First-principles data

We ran DFT-r2SCAN on WNb3Ta2 (space group Cmmm) and found that its unscreened plasma energy of free electrons is 7.25 eV, its least unscreened plasma energy over polarisations is 6.91 eV, its lowest plasmon is 11.72 eV, its plasmonic quality −ε1/ε2 at 633 nm is 0.02, its sunlight absorbed by an opaque piece is 33 % and its daylight through a 10 nm film is 24 %.
We ran DFT-r2SCAN on SnAg2Y2 (space group P4/mbm) and found that its unscreened plasma energy of free electrons is 3.89 eV, its least unscreened plasma energy over polarisations is 2.66 eV, its lowest plasmon is 11.84 eV, its sunlight absorbed by an opaque piece is 40 %, its daylight through a 10 nm film is 24 % and its width of hyperbolic range is 0.00 eV.
We ran DFT-r2SCAN on Zn6Ni3Sr (space group R3m) and found that its unscreened plasma energy of free electrons is 3.49 eV, its least unscreened plasma energy over polarisations is 3.22 eV, its lowest plasmon is 11.92 eV, its plasmonic quality −ε1/ε2 at 633 nm is 0.33, its sunlight absorbed by an opaque piece is 36 % and its daylight through a 10 nm film is 25 %.
When Sc2PtGa3 (space group Fmmm) is calculated with DFT-r2SCAN, the unscreened plasma energy of free electrons is 3.85 eV, the least unscreened plasma energy over polarisations is 2.75 eV, the lowest plasmon is 13.88 eV, the sunlight absorbed by an opaque piece is 44 %, the daylight through a 10 nm film is 22 % and the width of hyperbolic range is 0.00 eV.
We ran DFT-r2SCAN on Ga2Cu3Sr (space group P6/mmm) and found that its unscreened plasma energy of free electrons is 5.58 eV, its least unscreened plasma energy over polarisations is 4.72 eV, its lowest plasmon is 13.11 eV, its plasmonic quality −ε1/ε2 at 633 nm is 0.70, its sunlight absorbed by an opaque piece is 31 % and its daylight through a 10 nm film is 32 %.
When Zn3La2Ba (space group P4/mmm) is calculated with DFT-r2SCAN, the unscreened plasma energy of free electrons is 3.82 eV, the least unscreened plasma energy over polarisations is 3.55 eV, the lowest plasmon is 9.48 eV, the plasmonic quality −ε1/ε2 at 633 nm is 0.31, the sunlight absorbed by an opaque piece is 37 % and the daylight through a 10 nm film is 25 %.
When Pd6GeBi (space group P4/mmm) is calculated with DFT-r2SCAN, the unscreened plasma energy of free electrons is 3.53 eV, the least unscreened plasma energy over polarisations is 3.28 eV, the lowest plasmon is 14.11 eV, the plasmonic quality −ε1/ε2 at 633 nm is 0.19, the sunlight absorbed by an opaque piece is 37 % and the daylight through a 10 nm film is 13 %.
When BaMg3Ga (space group P21/m) is calculated with DFT-r2SCAN, the unscreened plasma energy of free electrons is 3.07 eV, the least unscreened plasma energy over polarisations is 2.02 eV, the lowest plasmon is 10.22 eV, the plasmonic quality −ε1/ε2 at 633 nm is 0.15, the sunlight absorbed by an opaque piece is 37 % and the daylight through a 10 nm film is 19 %.
We ran DFT-r2SCAN on Ni6Lu3Si2 (space group Im-3m) and found that its unscreened plasma energy of free electrons is 1.66 eV, its lowest plasmon is 16.25 eV, its plasmonic quality −ε1/ε2 at 633 nm is 0.43, its sunlight absorbed by an opaque piece is 39 %, its daylight through a 10 nm film is 20 % and its mean interband ε2 from 800 to 2500 nm is 45.
We ran DFT-r2SCAN on ZrScPSe (space group R3m) and found that its unscreened plasma energy of free electrons is 2.18 eV, its least unscreened plasma energy over polarisations is 1.45 eV, its lowest plasmon is 18.71 eV, its sunlight absorbed by an opaque piece is 51 %, its daylight through a 10 nm film is 45 % and its width of hyperbolic range is 0.00 eV.
We ran r2SCAN+rVV10 on TaS2 (space group C2/m) and found that its unscreened plasma energy of free electrons is 3.17 eV, its least unscreened plasma energy over polarisations is 1.21 eV, its lowest plasmon is 21.65 eV, its plasmonic quality −ε1/ε2 at 633 nm is 0.26, its sunlight absorbed by an opaque piece is 55 % and its daylight through a 10 nm film is 51 %. When TaS2 (P63/mmc) is measured, the plasma energy is 2.98 eV (roughly, in the basal plane, from the integrated optical conductivity, on a single crystal).
When GaPtSc (space group Pnma) is calculated with DFT-r2SCAN, the unscreened plasma energy of free electrons is 4.68 eV, the least unscreened plasma energy over polarisations is 3.72 eV, the lowest plasmon is 13.39 eV, the sunlight absorbed by an opaque piece is 43 %, the daylight through a 10 nm film is 33 % and the width of hyperbolic range is 0.00 eV.